Q: What does r2SCAN and r2SCAN+rVV10 give for AgZnGaTe3 (space group No. 8)?
A: The ε(0) is 11.8.

Task: estimate the N12 result for KBiF6 (space group No. 148).
Answer: ε(0) 8.5

Q: What does r2SCAN+U and HSE06 give for Co2ScSnO6 (space group No. 146)?
A: The ε(0) is 12.6.

Task: estimate the DFT (r2SCAN) result for Pr2Be2GeO7 (space group No. 113).
Answer: ε(0) 11.0

Q: What does DFT (r2SCAN) give for Ag2VO2(PO4) (space group C2/m) (remark: has imaginary modes)?
A: The ε(0) is 17.4.

Q: What does revPBE give for orthorhombic GdFeO3?
A: The ε(0) is 61.8.

Task: estimate the DFT (r2SCAN) result for ScIn3S6 (space group R3).
Answer: ε(0) 19.9

Task: estimate the DFT (PBEsol) result for SrS2 (space group No. 15) (remark: doubtful).
Answer: ε(0) 10.4

Q: What does DFT (PBEsol) give for BaIn2O4 (space group No. 227) (external pressure of 3 GPa)?
A: The ε(0) is 10.7.

Q: What does DFT (r2SCAN) give for CaB2SiO6 (space group No. 148) (biaxially strained by -1% in the (11-20) plane)?
A: The ε(0) is 8.3.

Q: What does DFT (PBEsol) give for K5RbOTe2 (space group No. 107)?
A: The ε(0) is 10.4.

Task: estimate the DFT (PBEsol) result for CsScS2O8 (space group P-3m1) (on the lattice of RbScS2O8).
Answer: ε(0) 7.0

Q: What does r2SCANh give for YVO4 (space group I41/amd)?
A: The ε(0) is 10.9.
Measurements on YVO4 (I41/amd) find a static permittivity of 9.9 (polycrystal, microwave dielectric measurement).

Task: estimate the r2SCAN+U and HSE06 result for CaZnCoF6 (space group P-31c).
Answer: ε(0) 6.6

Task: estimate the DFT (PBEsol) result for BaMg2O3 (space group No. 164).
Answer: ε(0) 27.3

Q: What does DFT (r2SCAN) give for B2SeS2 (space group I41md)?
A: The ε(0) is 7.1.

Task: estimate the r2SCAN+U and HSE06 result for Mn(NO3)2 (space group No. 205).
Answer: ε(0) 6.5

Q: What does hybrid DFT (HSE06) give for Ba2EuSbO6 (space group Fm-3m)?
A: The ε(0) is 23.2.
Experiment gives Ba2EuSbO6 (Fm-3m) a static permittivity of 16.3 (at 1 MHz).

Task: estimate the r2SCAN and r2SCAN+rVV10 result for BaZnS2 (space group No. 62).
Answer: ε(0) 11.3

Q: What does r2SCAN+U and HSE06 give for Y4MgV3O12 (space group No. 2)?
A: The ε(0) is 20.4.

Q: What does r2SCAN and HSE06 give for Y3FeAlS7 (space group No. 173)?
A: The ε(0) is 15.7.

Task: estimate the DFT (PBEsol) result for CaH4O2Br2 (space group C2/m).
Answer: ε(0) 4.6

Task: estimate the r2SCAN and r2SCAN+rVV10 result for Ba2SnSb2 (space group Cmc21).
Answer: ε(0) 20.0

Task: estimate the DFT (PBEsol) result for Li3YSc2S3Te3 (space group P31m).
Answer: ε(0) 14.7

Q: What does DFT (PBEsol) give for ordered Cs0.25K0.25Rb0.5MgP (space group No. 107) (biaxially strained by -1% in the (100) plane)?
A: The ε(0) is 11.4.

Task: estimate the r2SCAN+U+rVV10 and HSE06 result for Ni3(PO4)2·8H2O (space group No. 12).
Answer: ε(0) 5.5

Task: estimate the DFT (r2SCAN) result for CaBi2O5 (space group No. 61).
Answer: ε(0) 16.9

Q: What does DFT (PBEsol) give for ZnHfO3 (space group No. 161) (uniaxial strain ε = +1.5% along [1-100]) (remark: doubtful: two programs disagree under PBEsol)?
A: The ε(0) is 31.5.

Q: What does r2SCAN+U and HSE06 give for NiScGaO4 (space group Imma)?
A: The ε(0) is 11.4.

Q: What does DFT (r2SCAN) give for Ca2ZnP2 (space group No. 36)?
A: The ε(0) is 15.9.

Task: estimate the B3LYP result for CaBeSn2P4 (space group No. 82).
Answer: ε(0) 11.7

Task: estimate the DFT (PBEsol) result for Zn3AsBrCl2 (space group No. 6) (remark: doubtful).
Answer: ε(0) 9.2